Simulation summary

| crystal | space group | case | method | remark | result | experiment |
|---|---|---|---|---|---|---|
| LaAcNi₂Sb₂ | P3̄m1 | - | r²SCAN | - | formation energy from the elements -0.94 eV per atom | - |
| CaRu₂O₆ | Pnma | - | r2SCAN and HSE06 | - | static dielectric constant ε0 55.5 | - |
| Zr₃Ti₅Si₄ | Pm | - | PET-OMat-S (machine-learned potential) | - | GH 86.32 GPa; Young's modulus (Voigt–Reuss–Hill average) 212.0 GPa; Γ-point frequency of the computational cell's topmost phonon branch 390.2 cm⁻¹; mixing energy relative to Zr₂Si and Ti₂Si in the I4/mcm structure 47.45 meV/atom; Poisson's ratio (Hill) 0.228; longitudinal wave velocity of the polycrystalline aggregate 6.971 km s⁻¹ | - |
| C₁₄H₁₀N₂O₄PtS₄ | P1̄ | - | r2SCAN+rVV10 | - | C11 38.7 GPa; C12 18.1 GPa; C13 38.1 GPa; C22 20.4 GPa; C23 21.9 GPa; C33 70.6 GPa | - |
| Gd2CuO4 | I4/mmm | Cu 2p core level, reference: copper, in space group 225 | r²SCAN | Divalent Cu's line probably comes out about 1.5 eV too low, so even the shift's sign may be wrong | initial-state shift 0.00 eV | - |
| Mg₄Pd₁₅Bi | P4/mmm | - | r²SCAN | - | main component Vzz of the EFG tensor at Bi 7.49 ×10²¹ V/m²; bismuth electric field gradient (EFG) asymmetry parameter 0.00; modulus of the bismuth nuclear quadrupole coupling e²Qq/h 76.5 MHz; Bi NQR frequency ν_NQR (highest line) 12.7 MHz | - |
| TaS2 | Fmm2 | started as Fmm2 | r2SCAN+D3(BJ) | - | formation energy from the elements -1.27 eV per atom | TaS2 (hexagonal): formation enthalpy -354 kJ/mol (298 K) |
| ScPd2Si | Cmcm | - | r2SCAN with the coupling to phonons | - | electronic heat capacity coefficient γel (r2SCAN functional) 4.82 mJ/(mol K²) | - |
| Ca₃Rh₄Al₁₂ | P6₃/mmc | - | r²SCAN | - | average interband contribution to Im(ε) in the 800–2500 nm range 33 | - |
| RbTiF₅ | Imma | - | r²SCAN | - | energy above the hull (EAH) 29 meV/atom; crystal binding energy relative to isolated atoms 4.97 eV per atom; density 3.11 g/cc | - |
| HfZrO₄ | P1̄ | Hf self-interstitial | r2SCAN with HSE06 band edges | further charges may be stable | (+/0) donor level above the valence band 4.49 eV; (+/0) donor level below the conduction band 0.89 eV | - |
| ZrNi₅Al₄ | P4/mmm | - | r²SCAN | - | unscreened Drude plasma energy 6.18 eV; lowest bare plasma energy over all polarisations 4.94 eV; lowest bulk plasmon energy 17.84 eV; plasmonic FOM (−Re ε/Im ε) at 633 nm 0.12; absorptance averaged over the solar spectrum in the opaque limit 39 %; luminous transmittance of a 10 nm thick film 39 % | - |